Benchmark for rutile MgF2

Poisson's ratio: calculated: vdW-DF-cx 0.27; r2SCAN+D4 0.278; LDA 0.294; HSEsol 0.278; PBE0 0.272; revPBE+D3 0.274; vdW-DF3-opt2 0.277; LAK 0.284; B3LYP 0.269; PBE 0.271; HSE06+D3 0.279; PBEsol 0.281; r²SCAN 0.278; HSE06 0.272 | measured: 0.272 (rutile, single crystal, 293 K, Hill average from single-crystal constants, ultrasonic pulse); 0.269; 0.271 (polycrystal, 293 K, hot pressed)
Static dielectric constant: calculated: PBE 5.432; PBE+U 5.428; r2SCAN+D4 5.075; r²SCAN 5.103; HSE06 5.3; PBE0 5.28; PBEsol 5.426; revPBE+D3 5.53; BLYP 5.68; PBE+D3 5.48; B3LYP 5.35; r2SCAN+D3 5.06; r2SCAN0 4.96; LDA 5.179 | measured: 5.5; 5.1; 5.289 (powder, 300 K, capacitance at 1 kHz); 5 (bulk value)
C13: calculated: r2SCAN+D3 66.9 GPa; rVV10 62.1 GPa; GAM 57.86 GPa; PBE0 62.78 GPa; PBEsol 63.86 GPa; LDA 72.3 GPa; HSE06 62.95 GPa; r²SCAN 65.3 GPa; revPBE 51.3 GPa; SCAN 69.5 GPa; revTPSS 60.4 GPa; PBE 57.5 GPa; HSEsol 66.7 GPa; AM05 58.5 GPa | measured: 61.5 GPa (tetragonal, single crystal, 298 K); 62 GPa (single crystal); 62.9 GPa (sellaite, single crystal); 63.5 GPa (298 K, ultrasonic pulse superposition)
Heat capacity at 300 K: calculated: PBEsol 61.26 J/(K mol MgF2); r²SCAN 60.18 J/(K mol MgF2); first-order quasi-harmonic phonons in HSE06 (with r2SCAN's k-mesh correction) 61.8 J/(K mol MgF2) | measured: 61.59 J/(mol K) (heat capacity, sellaite, 298 K); 60 J/(mol K) (heat capacity, polycrystal, 298 K); 61.6 J/(mol K) (heat capacity, 298 K)
Thermal expansion at 300 K: calculated: r²SCAN 9.8 10⁻⁶/K; PBEsol 9.708 10⁻⁶/K; fully quasi-harmonic phonons in HSE06 (with r2SCAN's k-mesh correction) 11.6 10⁻⁶/K; first-order quasi-harmonic phonons in HSE06 (with r2SCAN's k-mesh correction) 11 10⁻⁶/K | measured: 13.13 10⁻⁶/K (298 to 923 K); 11 10⁻⁶/K (300 K); 11.5 10⁻⁶/K (ceramic, 293 to 773 K, hot-pressed)
C33: calculated: vdW-DF-cx 191 GPa; LDA 215 GPa; revPBE 175 GPa; rev-vdW-DF2 195 GPa; r²SCAN 209 GPa; B3LYP 202 GPa; PBE0 204 GPa; PBE 187 GPa; RPBE 173 GPa; PBEsol 201 GPa; HSE06 204.8 GPa; r2SCAN+D3 212 GPa; r2SCANh 212 GPa; r2SCAN+D4 210 GPa | measured: 199 GPa (tetragonal, single crystal, 298 K); 201 GPa (single crystal); 204.9 GPa (single crystal, 300 K)
Melting point: calculated: r²SCAN 1514 K | measured: 1528 K (polycrystal, hot-pressed)
Shear modulus: calculated: r2SCAN+rVV10 55 GPa; LAK 55.9 GPa; PBE0 54.09 GPa; BEEF-vdW 50.6 GPa; r2SCAN0 57.8 GPa; vdW-DF3-opt2 51.4 GPa; PBEsol 50.64 GPa; r²SCAN 55 GPa; PBE 49 GPa; LDA 53.4 GPa; HSE06 54.18 GPa; AM05 50.3 GPa; vdW-DF2 50.6 GPa; optB88-vdW 51.7 GPa | measured: 53.9 GPa; 54.7 GPa (298 K, ultrasonic pulse superposition)
Density: calculated: HSE06 3.145 g/cm³; r²SCAN 3.18 g/cm³; PBE+D3(BJ) 3.093 g/cm³; SCAN 3.24 g/cm³; r2SCAN+U 3.18 g/cm³; r2SCAN+rVV10 3.21 g/cm³; PBEsol 3.165 g/cm³; PBE 3.057 g/cm³; r2SCAN0 3.24 g/cm³; PBE0 3.15 g/cm³ | measured: 3.148 g/cm³ (theoretical density); 3.2 g/cm³; 3.18 g/cm³ (sellaite)
Young's modulus: calculated: r2SCAN+rVV10 141 GPa; vdW-DF2 129 GPa; PBEsol 129.8 GPa; r²SCAN 141 GPa; r2SCAN+D4 142 GPa; LDA 138 GPa; revPBE 118 GPa; LAK 144 GPa; revPBE+D3 126 GPa; optB86b-vdW 130 GPa; HSE06 137.8 GPa; PBE 125 GPa; PBE0 137.6 GPa; HSE06+D3 142 GPa | measured: 115 GPa; 117 GPa (tetragonal, ceramic); 140 GPa (single crystal); 138 GPa (298 K)